DFT results

## InCrO2 (indium chromium oxide) (space group R-3m)
r²SCAN+U results
average volume per atom: 12.6 Å³ per atom

## intermetallic TiNbAl2 (space group P4/mmm), (2,2) superlattice
PET-OMat-S (machine-learned potential) results
average volume per atom: 16.6 Å³ per atom

## Au1 Se1 Te2 (space group C2/m)
r²SCAN+rVV10 results
average volume per atom: 25.2 Å³ per atom

## BaAgZnAs2 (space group I-4m2)
r²SCAN results
average volume per atom: 23.4 Å³ per atom

## B2 MgRh
r²SCAN results
average volume per atom: 14.8 Å³ per atom
observed: volume 14.88 Å³/atom (diffraction)

## As1 Bi1 O5 Pb1 (space group P-1)
r²SCAN results
average volume per atom: 16.2 Å³ per atom

## As1 In3 Sb2 (space group P-3m1), -1.6% uniaxial deformation along [0001]
PET-OMAD-S (machine-learned potential) results
average volume per atom: 25.7 Å³ per atom

## IrIn6 (space group P4/mmm), at 4 GPa
r²SCAN+SOC results
average volume per atom: 22.7 Å³ per atom